compound, symmetry, case, method, remark, result, observed
PdNiInSn, "P4mm, #99", uniaxially strained by -1.2% along [001], LDA, -, density of states within about 0.2 eV of the Fermi energy 0.381 states/eV per atom; Fermi velocity averaged over the Fermi surface 6.660 10⁵ m/s, -
NiRuTeO6, "P-31c, #163", -, r²SCAN+U, -, 5p orbital population per Te atom (occupied states) 1.3; occupied Te 5p band centre relative to EF -7.33 eV; 2p orbital population per O atom (occupied states) 4.9; occupied O 2p band centre relative to EF -4.61 eV, -
La6IrGe2, "P-62m, #189", -, r2SCAN, -, volume-normalized absorption cross section of a small nanosphere in water (400–700 nm) 16 μm²/μm³; volume-normalized absorption cross section of a small nanosphere in water (700–1350 nm) 5.9 μm²/μm³, -
KIrSe2, "R-3m, #166", -, PET-OMAD-S (machine-learned potential), -, lowest optical phonon frequency at Γ (imaginary shown as negative) 100.5 1/cm; mean κ_lat (T = 300 K) 3.895 W/(m K); lattice thermal conductivity κ⊥ (normal to c) at room temperature 5.242 W/(m K); c-axis lattice thermal conductivity at room temperature 1.201 W/(m K); average lattice thermal conductivity of the isotopically pure crystal at room temperature 3.939 W/(m K), -
K2PdBr4, "P4/mmm, #123", -, r²SCAN with spin–orbit coupling, "The undoped crystal's own electrons and holes change the coefficient by 10 μV/K or more up to 10¹⁸ per cm³ at 900 K, and the second set's often at heavier doping and lower temperature too. Those values hang on the gap, and on giving electrons and holes the same relaxation time. r2SCAN usually makes a gap too narrow. HSE06 gives these bands a gap of 2.42 eV", intrinsic a-axis conductivity per unit relaxation time (σa/τ) at T = 900 K 0.0068 ×10¹⁸ per Ω m s; c-axis electrical conductivity per relaxation time σ/τ of the undoped material at 900 K 0.0019 ×10¹⁸ per Ω m s, -
NiAs-type AlAs, -, -, OFR2, -, density of states within about 0.4 eV of the Fermi energy 0.209 states/eV per atom, -
Sn3GeO8, Immm, "N on O's site, site 4h at 0 0.2 0.5", r²SCAN with HSE06 band edges, -, trap depth Ec − Et (2+/3+) 2.53 eV; acceptor ionization energy (-/0) 2.32 eV; trap depth Ec − Et (-/0) 0.56 eV, -
Sr2ScO3F, "P4/nmm, #129", electron transport, HSE06 with spin–orbit coupling, -, Seebeck coefficient at 600 K and a carrier concentration of 1e+18 cm⁻³ -486 μV/K; Seebeck coefficient at 600 K and a carrier concentration of 1e+19 cm⁻³ -291 μV/K; Seebeck coefficient at 600 K and a carrier concentration of 1e+20 cm⁻³ -119 μV/K, -
C38H24Co2N6O10, "P-1, #2", -, r²SCAN+rVV10, -, 44 component of the elastic stiffness tensor in Voigt notation 26.1 GPa; 55 component of the elastic stiffness tensor in Voigt notation 19.2 GPa; 66 component of the elastic stiffness tensor in Voigt notation 6.6 GPa; 14 component of the elastic stiffness tensor in Voigt notation 4.1 GPa; 15 component of the elastic stiffness tensor in Voigt notation 6.0 GPa; 16 component of the elastic stiffness tensor in Voigt notation 1.4 GPa, -
Fe2Al, "P-3m1, #164", -, LDA, -, net magnetization 1.41 Bohr magnetons per atom, -
CrFCl2, "Immm, #71", -, SCAN, -, net magnetization 0.75 Bohr magnetons per atom, -
K2PbSnBi2, "P3m1, #156", -, HSE06, -, lowest optical phonon frequency at Γ (imaginary shown as negative) 24.37 1/cm, -
Cu3GaAl2Se6, "C2, #5", "Vac_Se, 4c position, (x, y, z) = (0.08, 0.12, 0.17), growth chemical potentials minimizing the defect's E_form", r²SCAN with HSE06 band edges, -, charge-state +2 formation energy (EF at the VB maximum) 1.50 eV; charge-state +1 formation energy (EF at the VB maximum) 2.57 eV; charge-state 0 formation energy (EF at the VB maximum) 2.20 eV; charge-state -1 formation energy (EF at the VB maximum) 3.58 eV; charge-state -2 formation energy (EF at the VB maximum) 5.35 eV, -
kotoite (Mg3(BO3)2), -, "Li_Mg, 2a position with (x, y, z) = (0, 0, 0)", HSE06, further charges may be stable, acceptor ionization energy (-/0) 1.00 eV; trap depth Ec − Et (-/0) 6.27 eV, -
MnHf3Te8, "R-3m, #166", -, r²SCAN+rVV10, -, net magnetization 0.29 Bohr magnetons per atom, -
orthorhombic MgGeN2, -, -, DD-r²SCANH with spin-orbit coupling, -, calculated VBM–CBM gap 4.91 eV, "MgGeN2 (Pna21): band gap 4.28 eV (film, optical transmittance)"
hawleyite (CdS), -, -, HSE06, -, unit-cell parameter a 5.886 Å; mass per unit volume 4.707 g/cm³; mean nearest-neighbour (NN) spacing 2.549 Å; shortest Cd–neighbor distance in the first coordination shell 2.549 Å; longest Cd–X distance (X = first-shell neighbor) 2.549 Å, "a = 5.83 Å (zincblende, 300 K), density 4.82 g/cm³ (cubic)"
Mn2ZrF8, "C2/m, #12", -, r²SCAN+U, -, hole effective mass along a direction 10° from [10−1] 22 m0, -
MgGa, "I41/a, #88", -, r2SCAN, -, cell volume per atom 19.0 Å3/atom, volume 19.16 Å³/atom (diffraction)
Cs4CaMn3Cl12, "Im-3m, #229", -, r²SCAN+U+rVV10, -, net magnetization 0.00 Bohr magnetons per atom, -
Ba3Al2HfO8, "P-3m1, #164", -, r²SCAN shifted to the HSE06 gap, -, static refractive index n(0) 1.86; ε_inf 3.48; real part of the complex refractive index at 589 nm 1.89; birefringence in the long-wavelength limit 0.039; optical birefringence at 589 nm 0.041; νd 44, -
Mg6Pt5Zn, "P2/m, #10", -, r2SCAN, -, energy width ΔE of the hyperbolic window 0.00 eV; average interband dielectric loss factor ε″ over the 800–2500 nm band 46, -
NiSiAsO, "P4/nmm, #129", -, r2SCAN, -, "ωp 3.87 eV; Fermi-surface rms average of vF 4.02 ×10⁵ m/s; resistivity–mean free path product (ρλ) 14.5 ×10⁻¹⁶ Ω m²; ħω_p,min 1.95 eV; ωp,max 4.53 eV; resistivity–mean free path product along the best axis 11.2 ×10⁻¹⁶ Ω m²", -
Ba3Sr3AuIn2, P-62m, -, r2SCAN, -, magnitude of the In quadrupole coupling constant 330 MHz; frequency of the uppermost In NQR line 55.1 MHz, -
MnTi3Te6, "R-3, #148", -, r2SCAN, -, cell volume per atom 26.3 Å3/atom, -
MgCN2, R-3m, "Cu on Mg's site, in the growth that favours it most", r²SCAN with HSE06 band edges, -, defect formation energy at mid-gap 3.33 eV, -
C14H12FeN2O6, "C2/c, #15", -, HSE06, -, calculated Eg (direct) 2.55 eV, -
amorphous Ge32Sb16Se31Te21, -, -, r²SCAN with HSE06's shift, a learned potential made the glass, RI at 1550 nm 4.118, -
La2FeIr3P4, "P-4m2, #115", -, r²SCAN with spin–orbit coupling, -, μ_orb of Fe (spins ∥ a) 0.110 μ_B, -
WRu2Zn, "Fm-3m, #225", -, HSEsol, -, density of states within about 0.2 eV of the Fermi energy 0.066 states/eV per atom; Hill shear modulus 148.1 GPa; aggregate Young's modulus Y (VRH) 382.8 GPa; elastic stiffness c11 479.4 GPa; elastic stiffness c12 222.2 GPa; elastic stiffness c44 162.7 GPa, -
La3Pd8Ga3, "C2/m, #12", -, r2SCAN, -, absorptive part of the interband relative permittivity at 0.5 eV 79; absorptive part of the interband relative permittivity at 0.75 eV 55; absorptive part of the interband relative permittivity at 1 eV 44; absorptive part of the interband relative permittivity at 1.25 eV 31; absorptive part of the interband relative permittivity at 1.5 eV 22; absorptive part of the interband relative permittivity at 2 eV 16, -
NbN(100) [Fm-3m] on top of SiGe(110) [F-43m], -, -, r²SCAN+rVV10, this method failed a lab check: work of separation, work of separation 1.78 J m-2, -